DFT results

Compound, Space group, System, Theory, Calculated bandgap energy [eV], measured
NaAlSiO4, I-4, -, HSE, 6.8, -
Cs2AgP, Cmcm, -, HSE, 1.6, -
PbSiGe2, P-4m2, -, rSCAN, 0.0, -
TlFeSe2, C2/m, -, HSE, 1.8, band gap = 0.68 eV (electrical conductivity vs temperature)
fluorite-type PbF2, -, -, r²SCAN, 4.9, "band gap = 5.0 eV (CaF2 type, approximate)"
TlCaScF6, F-43m, -, r2SCAN0, 7.8, -
Sn2Si3CGe4(010) surface, Cm, 5.8 Å thick, r2SCAN+D3(BJ), 0.0, -
B2 W0.5Mo0.5, Pm-3m, -, PBEsol+SOC, 0.0, -
ScMn2Co3, R3m, -, r²SCAN, 0.0, -
sphalerite (ZnS), -, -, GLLB-SC, 3.8, "band gap = 3.7 eV (zincblende, 300 K)"
Ba4SbTe2F7, R3m, -, HSE06+D3, 1.0, -
ordered Sr0.5Ca0.5As, P-62m, -, r2SCAN+rVV10, 0.3, -
Cu2N2ICl, Pmn21, -, HSE, 2.7, -
ordered W0.25Mo0.75, P4/mmm, -, revPBE, 0.0, -
SrMnSbAs, I4/mmm, -, r²SCAN, 0.0, -
moissanite-6H (SiC), -, (11-20) plane strained biaxially by +2.4%, r2SCAN+D4, 2.1, "unstrained SiC (6H, P63mc): band gap = 2.9 eV (300 K, indirect)"
alpha-Na3SbS4, -, -, HSE, 3.1, -
TlBiTe2, R-3m, -, rev-vdW-DF2, 0.4, -
CdPO3, R3, under uniaxial strain of +1.2% in the [0001] direction, PBE0@PBE, 3.0, -
Mn3Co4Ga, P4/mmm, -, r²SCAN, 0.0, -
GaAl2N3, P3m1, -, r2SCAN0, 5.3, "GaAl2N3 (alloy, P63mc): band gap = 4.87 eV (film, optical transmittance and reflectance)"
PdSc2N2, I4/mmm, -, r²SCAN, 0.0, -
In6WO12, R-3, -, r²SCAN, 2.7, -
Sr3SnS4, R3m, -, HSE, 1.6, -